First-principles data

Task: estimate the r2SCAN+rVV10 result for Ba2YAg5Se6 [C2/m].
Answer: calculated band gap 1.4 eV

Q: What does r2SCAN+U give for majindeite (Mg2Mo3O8)?
A: The relative weight of four-phonon processes in the scattering of heat-conducting phonons at 300 K (r2SCAN+U Boltzmann transport) is 1.7 % and the gain in phonon thermal conductivity at 300 K with a single isotope per element (r2SCAN with a Hubbard U) is 5.58 %.

Q: What does r2SCAN with HSE06 band edges give for a K-site vacancy (VK) in KZr(HPO4)(PO4) [No. 13] (site 2e at 0 0.02 0.25, in the growth that favours it most) (remark: further charges may be stable)?
A: The formation energy (charge 0, Fermi level at VBM) is 1.42 eV and the formation energy (charge -1, Fermi level at VBM) is 3.17 eV.

Q: What does r2SCAN give for sodium aluminum hydroxycarbonate [No. 74] (remark: without LO-TO splitting)?
A: The maximum zone-center phonon frequency (no LO-TO splitting) is 3432 cm-1.
In the lab, it shows a highest zone-centre phonon of 3280 cm⁻¹ (powder, infrared absorption).

Task: estimate the HSE06 result for chromium titanium aluminium carbide [No. 194] (at 20 GPa).
Answer: calculated band gap 0.0 eV

Task: estimate the r2SCAN+rVV10 with HSE06 band edges result for rock salt-type BaO(110) with a Mo(110) overlayer.
Answer: electron Schottky barrier 0.127 eV

Q: What does r2SCAN+U+rVV10 shifted to the HSE06 gap give for Na2PbVCl6 [No. 146]?
A: The direct optical absorption onset E_onset at 1 μm⁻¹ is 3.73 eV, the calculated offset of the absorption onset above the band gap is 0.21 eV, the direct optical absorption onset E_onset at 10 μm⁻¹ is 4.45 eV, the direct absorption coefficient at 589 nm is 0.00 per μm and the maximum theoretical PV efficiency for a 0.5-micrometer-thick absorber (direct absorption only) is 0.5 %.

Q: What does r2SCAN give for SrMgIrZn2 [P4/mmm]?
A: The lightness (L*) is 63, the CIELAB a* is -2, the CIELAB b* is -7 and the C* (CIELAB color) is 7.

Q: What does r2SCAN+rVV10 give for La4BiAsTe2 [No. 10]?
A: The lightness (L*) is 61, the CIELAB a* is -1, the CIELAB b* is -4 and the C* (CIELAB color) is 4.

Task: estimate the r2SCAN+rVV10 result for Ba4GeAs4 [No. 137].
Answer: shear modulus G 20.9 GPa, Young's modulus 53.3 GPa, Poisson's ratio 0.28, density 5.09 g/cc, bulk modulus (K) 40.0 GPa and A^U 0.66
Experiment gives Ba4GeAs4 (P-43n) a density of 5.04 g/cm³ (single crystal, measured density).

Task: estimate the r2SCAN result for Gd3FeGaS7 [No. 173].
Answer: magnetisation μ_0M 0.32 T

Q: What does r2SCAN give for AgScSe2 [No. 19]?
A: The ΔE_hull is 18 meV per atom, the atomization energy per atom is 4.25 eV/atom and the density is 5.78 g/cc.
When it is measured, the density is 5.33 g/cm³ (orthorhombic, AgErSe2 type, X-ray density).

Q: What does r2SCAN+rVV10 give for ordered ZrSe1.5S1.5 [No. 6] (at 600 K)?
A: The median speed of heat-carrying phonons along the highest-κ direction is 2.2 km/s and the median lifetime of the phonons responsible for heat conduction along the easiest heat-flow direction is 8.9 ps.

Task: estimate the r2SCAN result for ScCu2Ga2 [No. 71].
Answer: elastic tensor component C44 61.4 GPa, elastic tensor component C55 76.1 GPa and elastic tensor component C66 69.7 GPa

Task: estimate the r2SCAN result for Zn3BeO4 [Pmn21].
Answer: electron Fröhlich coupling constant 1.06, electron-polaron binding energy E_b 84 meV, polaron mass for electrons 0.36 m_0, Frohlich coupling strength for holes 2.69, hole polaron binding energy 216 meV and effective mass of the hole polaron 3.4 m_0

Task: estimate the r2SCAN+rVV10 result for Ta4MoSe9S [No. 160].
Answer: cell volume per atom 22 Å3/atom